compound, space group, system, method, remark, result, measured
orthorhombic Mg2VN3, #36, -, hybrid DFT (HSE06), -, theoretical least direct gap 3.53 eV; density 3.29 g/cm³; energy above competing phases -79 meV/atom, -
monoclinic Na2MgThS4, #10, -, hybrid DFT (HSE06), -, theoretical least direct gap 3.17 eV; theoretical band gap with spin-orbit coupling 3.13 eV; theoretical least direct gap with spin-orbit coupling 3.16 eV, -
NaSb(SO4)2, C2/m, -, DFT (r2SCAN), -, theoretical least direct gap 4.01 eV; theoretical band gap with spin-orbit coupling 3.82 eV, -
hexagonal BN, #186, -, hybrid DFT (HSE06), -, theoretical least direct gap 9.17 eV; density 3.54 g/cm³; energy above competing phases 49 meV/atom, "BN (hexagonal (layered), P63/mmc): smallest direct gap 6.42 eV (film, 300 K, photocurrent excitation spectroscopy); BN (hexagonal B12): density 2.25 g/cm³ (X-ray density)"
cubic Ba6ThO8, #225, -, hybrid DFT (HSE06), -, theoretical least direct gap 4.07 eV; theoretical band gap with spin-orbit coupling 3.83 eV; density 5.97 g/cm³; energy above competing phases 21 meV/atom, -
orthorhombic CrSnO(BO3), #62, -, hybrid DFT (HSE06), -, theoretical least direct gap 3.33 eV; theoretical band gap with spin-orbit coupling 3.31 eV, -
orthorhombic SrCuF4, #36, -, hybrid DFT (HSE06), -, theoretical least direct gap 4.70 eV, -
monoclinic K2PrSbS4, #4, -, r²SCAN+rVV10, 4f levels left out, theoretical least direct gap 1.94 eV, -
rhombohedral LiBaB9O15, #167, geometry optimized with r2SCAN, DD-r²SCANH with spin-orbit coupling, -, theoretical least direct gap 9.90 eV, -
tetragonal SrCrHO2, #123, -, hybrid DFT (HSE06), -, theoretical least direct gap 2.69 eV, -
trigonal SrAs2O6, #162, -, r²SCANh, -, theoretical least direct gap 5.77 eV; density 4.99 g/cm³; energy above competing phases -88 meV/atom, -
monoclinic SiO(SeO3), #14, -, hybrid DFT (HSE06), -, theoretical least direct gap 5.92 eV, -
triclinic NiS6Br2, #2, -, r²SCAN+rVV10, -, theoretical least direct gap 0.86 eV, -
monoclinic AgIrF6, #12, -, DFT (r2SCAN), -, theoretical least direct gap 0.42 eV; theoretical band gap with spin-orbit coupling 0.39 eV, -
CrAsTe, P213, -, hybrid DFT (HSE06), -, theoretical least direct gap 1.39 eV; theoretical band gap with spin-orbit coupling 1.01 eV, -
2H-WSe2, -, geometry optimized at the r²SCAN+rVV10 level, DD-RSH-CAM with spin-orbit coupling, -, theoretical least direct gap 1.71 eV, smallest direct gap 1.62 eV (spectroscopic ellipsometry)